DFT results

Formula	Space group	Case	Functional	Incompressibility [GPa]	measured
SrBCBr	Cmce, No. 64	-	DFT-r2SCAN	44	-
LaRh$_2$Si$_2$	I4/mmm, No. 139	-	DFT-r2SCAN	130	-
B3 zinc oxide	-	+2% uniaxial strain parallel to [001]	DFT-PBEsol	145	unstrained ZnO (P63mc): bulk modulus 143.6 GPa (ultrasonics)
LaRhAs	P6$_3$/mmc, No. 194	-	DFT-r2SCAN	109	-
WMoCSi	Pmm2	-	PET-OMAD-S (machine-learned potential)	249	-
B2 CoAl	Pm-3m	at 12 GPa	PET-OMAD-S (machine-learned potential)	234	CoAl (CsCl type, Pm-3m) at ambient pressure: bulk modulus 162 GPa
LaRuC	P4/nmm	-	DFT-PBEsol	64	-
IrCu	Pmmn, No. 59	-	PET-OMAD-S (machine-learned potential)	238	-
Pd	Fm-3m	-	DFT-PBEsol	207	bulk modulus 176 GPa (cast)
NiRh$_3$Al$_4$	Im$\bar{3}$m, No. 229	-	DFT-PBEsol	201	-
sphalerite (zinc sulfide)	-	-	DFT (LDA)	88	bulk modulus 76.9 GPa (sphalerite)
rock salt cesium fluoride	Fm$\bar{3}$m, No. 225	at a pressure of 3 GPa	DFT-PBEsol	41	CsF (NaCl structure, Fm-3m) at ambient pressure: bulk modulus 23.89 GPa (298 K, from single-crystal elastic constants)
Cu2BaGeO4	P-3m1	-	MACE-MPA-0 (machine-learned potential)	51	-
zinc blende aluminum arsenide	-	-	DFT (LDA)	74	bulk modulus 78.1 GPa
B2 Mo$_{0.5}$W$_{0.5}$	-	-	DFT-PBEsol	304	-
silver indium telluride chalcopyrite	-	-	DFT-PBEsol	45	bulk modulus 34.01 GPa (powder)